First-principles data

tetragonal Zr2N2O (I4/mmm); DFT-r2SCAN (remark: doubtful: two programs disagree under PBEsol); theoretical Eg 2.0 eV
rutile (TiO2), on the r2SCAN structure; r2SCANh; theoretical Eg 3.1 eV; vs experiment: band gap 3.0 eV (rutile)
Sr3Ag2Zn2Sb4 (P-3m1); DFT-HSE06; theoretical Eg 0.0 eV
tetragonal La5Si3O (I4/mcm); DFT-r2SCAN; theoretical Eg 0.0 eV
CsBeAs (C2/m); evGW0@r2SCAN; theoretical Eg 2.6 eV
Ba2NdRuO6 (C2/m); DFT-HSE06 (remark: 4f levels left out); theoretical Eg 2.3 eV
rhombohedral Hg4Se3Te (R3m); rSCAN; theoretical Eg 0.0 eV
monoclinic CsBi5Fe6O17 (C2); DFT-HSE06; theoretical Eg 3.0 eV
Mg2ZrAu4Ge (P4/mmm); rVV10; theoretical Eg 0.0 eV
6H-SiC (P63mc), +1.6% biaxial strain in the (0001) plane; DD-PBE0; theoretical Eg 2.8 eV; vs experiment: unstrained SiC (6H, P63mc): band gap 3.03 eV
InGeS3 (C2/m); evGW0@r2SCAN; theoretical Eg 2.0 eV
Ag3OF (C2/m); DFT-HSE06; theoretical Eg 0.6 eV
ZrSnSe4 (Imm2); DFT-HSE06; theoretical Eg 0.5 eV
hexagonal CaPdGe (P-62m); DFT-HSE06; theoretical Eg 0.0 eV
triclinic KIr(HF2)F4 (P1); DFT-r2SCAN; theoretical Eg 0.9 eV
CO2 (Pa-3), at 2 GPa; HSE06+D3; theoretical Eg 8.8 eV
monoclinic ZrPt2Se6 (C2/m), +2.4% biaxial strain in the (001) plane, other dimensions held; evGW0@PBEsol; theoretical Eg 1.1 eV
monoclinic EuSnI4 (P2/c); DFT-HSE06; theoretical Eg 2.7 eV
Cs2NaNiPd2RhTe6 (C2/m); DFT-HSE06; theoretical Eg 1.1 eV
monoclinic HfSn3O8 (C2/m); TASK; theoretical Eg 3.6 eV
tetragonal LaCoO3 (P4/mbm); DFT-r2SCAN (remark: doubtful: the gap is so narrow that the bands may be crossed or inverted); theoretical Eg 0.1 eV; vs experiment: LaCoO3 (R-3c): band gap 0.3 eV (at an unstated temperature, by optical conductivity)
orthorhombic Ce2(SeO3)3 (Pnma); DFT-HSE06; theoretical Eg 3.9 eV
Na2TlAg3Br6 (C2/m); DFT-HSE06; theoretical Eg 3.1 eV
tetragonal MgCdS2 (P-4m2); DFT-HSE06; theoretical Eg 3.0 eV